1. Cu2Al2SbPCl2 (space group C2), +1.6% biaxial strain in the (100) plane: PET-OMat-S (machine-learned potential) energy relative to the unstrained cell 3.262 meV/atom, mean in-plane stress, positive in tension 1.244 GPa
2. CdCl2-type magnesium chloride(0001) slab: HSE06, with the vacuum from r²SCAN+rVV10 surface ionisation energy by HSE06 8.90 eV, surface electron affinity by HSE06 1.93 eV
3. ScAuGe (space group P63mc), +1% biaxial strain in the (0001) plane: GGA-PBEsol energy relative to the unstrained cell 3.071 meV/atom, mean in-plane stress, positive in tension 2.656 GPa
4. CaSr$_2$F$_6$(11$\bar{2}$0) slab (space group P$\bar{3}$m1), 5.9 Å thick layer: GGA-PBEsol (remark: doubtful: it includes the strain energy of another functional's geometry) surface energy 0.60 J/m²
5. La$_6$BiO$_{13}$Se$_4$H (space group P1): r²SCAN net moment 0.00 μB per atom
6. BiInSb4Te9 (space group Cm), sheet, 1 layer: PBEsol+D3(BJ) (remark: doubtful) surface electron affinity 4.43 eV
7. B2 WMo: LAK volume 16.4 Å³ per atom
8. AlIn$_2$P$_2$As (space group P3m1): GGA-PBEsol bulk modulus 69 GPa
9. olivine-type sodium tetrachlorozincate: r²SCAN+rVV10 energy of formation -1.85 eV per atom
10. ZnPbF$_6$ (space group R$\bar{3}$): r²SCAN Fröhlich coupling α of the electrons 3.62, binding of the electrons' large polaron 150.7 meV, Fröhlich coupling α of the holes 8.16, mean energy of the longitudinal polar phonons 40 meV, electronic permittivity behind the polarons 2.69, static permittivity behind the polarons 7.3
11. ThLa$_3$ (space group P4/nmm): r²SCAN density 7.54 g/cm³, cohesive energy 4.43 eV/atom
12. Nb$_2$KS$_4$ (space group Pmm2): r²SCAN volume 22.7 Å³ per atom
13. EuRe2Si2 (space group I4/mmm): r²SCAN net moment 1.33 μB per atom
14. MgNa$_2$Ge$_5$ (space group P1): r²SCAN energy of formation -0.08 eV per atom
15. LaMoSbO6 (space group P-421m): r²SCAN highest vibration at Γ, without the longitudinal shift 961 cm⁻¹
16. Pb2AsTaO6 (space group Amm2): GGA-PBEsol hole mass (harmonic mean over directions) 0.340 m_e
17. PaAs2 (space group P4/nmm): GGA-PBEsol rise of pressure for each kelvin at fixed volume and 300 K by PBEsol 3.24 MPa/K, absolute value of the mean linear thermal expansion at 300 K by PBEsol 9.3 10⁻⁶/K
18. Al$_3$P$_2$As (space group P3m1): r²SCAN+D3(BJ)-ATM static permittivity 9.7
19. cubic lead fluoride, at 20 gigapascals: r²SCAN volume 14.5 Å³ per atom [experimental value: PbF2 (Fm-3m) at ambient pressure: volume 18.02 Å³/atom (diffraction)]
20. B4PN3 (space group P-43m): GGA-PBE mean electronic relative permittivity 6.109, long-wavelength refractive index (mean over directions) 2.472, birefringence (extraordinary less ordinary index) 0.000
21. BiPbTe (space group P3m1): r²SCAN+rVV10 share of sunlight that a flat surface absorbs 6 %, plasmonic quality −ε1/ε2 at 532 nm 4.79, reflectance at 532 nm 91 %, transmittance of daylight through a film 10 nm thick 35 %
22. AlGaP$_2$ (space group R3m): GGA-PBEsol lowest optical phonon at the zone centre (negative if imaginary) 89.62 cm⁻¹
23. Ti4Cu2C2N (space group P-3m1): r²SCAN volume 11.5 Å³ per atom
24. NaLi2P (space group Fm-3m): GGA-PBEsol static permittivity 15.0
25. indium(I) iodide (space group Cmcm), at 3 gigapascals: GGA-PBEsol transverse speed of sound in a polycrystal 1.567 km/s, elastic Debye temperature 165.8 K
26. B$_3$C$_2$N$_3$ (space group Imm2): r²SCANh calculated band gap 2.38 eV
27. molybdenum diboride (space group P6$_3$/mmc): r²SCAN volume 9.5 Å³ per atom [experimental value: MoB2 (P6/mmm): volume 8.36 Å³/atom (diffraction)]
28. Zr$_2$CN (space group P4/mmm), 1/1 superlattice: BLYP volume 13.0 Å³ per atom
29. AuCuSn2 (space group P-3m1): revPBE elastic constant C13 47.71 GPa, elastic constant C33 127.7 GPa, elastic constant C44 35.29 GPa, Poisson's ratio (Hill average) 0.353, longitudinal speed of sound in a polycrystal 3.271 km/s, transverse speed of sound in a polycrystal 1.558 km/s
30. hydrogen chloride (space group P6$_3$/m): PBE+D3 density 1.48 g/cm³ [experimental value: HCl (cubic, Fm-3m): density 1.48 g/cm³ (98.36 K)]
31. Cu$_2$SrBa (space group P$\bar{6}$m2): r²SCAN+rVV10 density 4.49 g/cm³, energy above competing phases 3 meV/atom, cohesive energy 3.14 eV/atom, states at Fermi level 0.58 per eV per atom
32. VMo2B6 (space group R-3m): r²SCAN bulk modulus 307 GPa